r2SCAN+rVV10 run on tetragonal La₂AgSb₄ (space group P-4m2) finished: La 5d PDOS per atom integrated over occupied states = 2.2, occupied La 5d band centre relative to EF = -2.28 eV, La 4f PDOS per atom integrated over occupied states = 0.2, occupied La 4f band centre relative to EF = -1.23 eV, Ag 4d PDOS per atom integrated over occupied states = 9.7, occupied Ag 4d band centre relative to EF = -5.13 eV
PBEsol+SOC run on Zn2SbNi3O8 (space group R-3m) (remark: not the ground state) finished: DOS within ~0.4 eV of EF = 0.253 states/eV per atom, largest local magnetic moment (spin contribution) = 1.272 μB, maximum absolute local orbital moment = 0.102 μB
DFT-PBEsol run on tetragonal NdTiGe (space group P4/nmm) finished: DOS within ~0.2 eV of EF = 3.571 states/eV per atom, electron spin polarization in an energy window around EF = 69.20 %, largest local magnetic moment (spin contribution) = 3.167 μB; vs experiment: ordered moment = 2.48 μB (for Nd, at 2 K, by neutron diffraction, on a powder)
PET-OMat-S (machine-learned potential) run on orthorhombic WMoIrRh (space group Pmmm) finished: softest optical mode frequency at q = 0 (negative if unstable) = 103.7 cm^-1
r2SCAN+rVV10+SOC run on trigonal Pd₃TeS₃Se₂ (space group P3m1) finished: volume per atom = 19.1 Å^3/atom
r2SCAN+rVV10 run on TaN-terminated Ta₂N(11−21) (ε-Fe2N type) covered by Tl(0001) finished: interface separation energy = 1.71 J m-2, min(W_sep, 2γ_metal) = 0.94 J m-2, contact angle = 0 deg, interface distance d_int = 2.48 angstrom
DFT-r2SCAN run on orthorhombic Li₂SiSe₃ (space group Cmc2₁) finished: energy above the convex hull = 9 meV/atom, crystal binding energy relative to isolated atoms = 3.57 eV per atom, mass per unit volume = 3.35 g/cc
WC run on tetragonal TaNi₂Si₂ (space group I4/mmm) finished: softest optical mode frequency at q = 0 (negative if unstable) = 132.8 cm^-1